Calculated properties

- AlScZnO4 (R3m), Co incorporated on the Zn sublattice (CoZn): r²SCAN, against HSE06's band edges donor transition level below the conduction band minimum 3.16 eV, acceptor ionization energy 5.00 eV, depth of the deepest cobalt defect level 1.93 eV
- Ga2CdSe4 (P-42m), cell parameters taken from MgGa2Se4: r2SCAN calculated minimum direct energy gap 1.604 eV [observed: unstrained Ga2CdSe4 (thiogallate, I-4): smallest direct gap = 2.32 eV (300 K, allowed transition, optical)]
- In3Rh2La2 (C2/m): r2SCAN elastic modulus c11 128 GPa, elastic modulus c12 65.0 GPa, elastic modulus c13 63.5 GPa, elastic modulus c22 111 GPa, elastic modulus c23 69.6 GPa, elastic modulus c33 107 GPa
- interface between Al(111) and TiSi2(001) (C49 type): r²SCAN+rVV10 separation work 2.18 J/m², effective work of adhesion min(W_sep, 2γ_metal) 2.06 J/m², wetting angle 0 °, interfacial separation 2.07 Å
- Pd5Ca2Si3 (Ibam): r2SCAN R(450 nm) 49 %, R(550 nm) 61 %, R(633 nm) 69 %, R(650 nm) 69 %
- Al7RhRu6 (P4/mmm): HISS second-order elastic constant C33 411.0 GPa, second-order elastic constant C44 136.0 GPa, polycrystalline Poisson's ratio ν (Hill average) 0.257
- Bi2Te3 (Pnma): HSE06+D3 calculated Eg 0.7 eV [observed: Bi2Te3 (rhombohedral tetradymite, R-3m): band gap = 0.17 eV]
- KLi2AsI6 (R-3): PBE0 mean atomic volume 39 Å³ per atom
- V10Ge6C (P-31m): r2SCAN mean atomic volume 13 Å³ per atom
- AlInZn4O7 (P63/mmc), uniaxial ε_[1-100] = -2.4%, ε⊥ = 0: MACE-MPA-0 (machine-learned potential) ΔE vs. the undeformed cell 4.682 meV per atom, uniaxial stress (+ tensile, − compressive) -5.267 GPa
- GdNa2KI6 (C2): r²SCAN+rVV10 closest Gd–I contact distance 3.05 Å, closest Na–I contact distance 3.16 Å, closest K–I contact distance 3.43 Å
- GaMnGe (P4/nmm), -0.8% strain applied along the [100] axis: HSE06 mean atomic volume 17 Å³ per atom
- In2IrCa (Cmcm): r2SCAN formation enthalpy -0.6 eV atom⁻¹
- CaLiN (Pnma): Boltzmann equation in r²SCAN Wigner coherence term as a fraction of the total lattice thermal conductivity at 300 K (r2SCAN, Boltzmann transport) 4.51 %, max-to-min anisotropy ratio of the phonon thermal conductivity at 300 K from r²SCAN BTE calculations 1.72, smallest principal value of the lattice thermal conductivity tensor at 300 K from the Boltzmann transport equation with r²SCAN 6.91 W m-1 K-1, mean fractional phonon linewidth at T = 300 K from r²SCAN Boltzmann transport calculations 1.98 %, avg. lattice thermal conductivity (LTC) at 300 K with the r2SCAN meta-GGA 9.01 W m-1 K-1
- C3H13Cl2N3OPt (P-1): r²SCAN+rVV10 energy above the convex hull 129 meV per atom, cohesion energy 3.90 eV atom⁻¹, density 2.79 g/cm3, formation energy with SOC -0.443 eV atom⁻¹
- Sn6Co4Mg (I-42m): r2SCAN total DOS at the Fermi energy calculated with SOC 0.42 per eV per atom
- CdNb2O6 (Pbcn), (010) surface: the study of adsorption in HSE06+D4 (starting from r²SCAN's structures) ΔE_O* (HSE06+D4) 2.90 eV
- Li3BN2 (P21/c), Co incorporated on the Li sublattice (CoLi), Wyckoff site 4e at 0.24, 0.21, 0.31, growth conditions giving the lowest defect formation energy: r²SCAN with HSE06 band edges formation energy with the Fermi level at midgap 2.05 eV
- PuAcO5 (Immm): r²SCAN+U energy above the convex hull 92 meV per atom, density 7.32 g/cm3
- Pd2Ge (P4/nmm): r2SCAN maximum ρλ over the transport axes 45.0 ×10⁻¹⁶ Ω m²
- chalcopyrite MgGeAs2: PET-MAD-S 1.6 (machine-learned potential) min. optical phonon freq. at Γ (imag. as negative) 79.20 1/cm
- NiV4 (Fmmm), at p = 12 GPa: r2SCAN Debye temperature from elastic constants 416.5 K
- CuGa3P2Se2 (P-4m2), at 300 K: r2SCAN phonon frequency below which 50% of the heat is carried for a grain size of 100 nm 76 1/cm, phonon frequency below which 90% of the heat is carried for a grain size of 100 nm 128 1/cm
- NaLaSiS4 (P21): r2SCAN electron effective mass along [010] 1.5 mₑ, me* (15° from [10−1]) 2.1 mₑ, me* (3° from [101]) 4.2 mₑ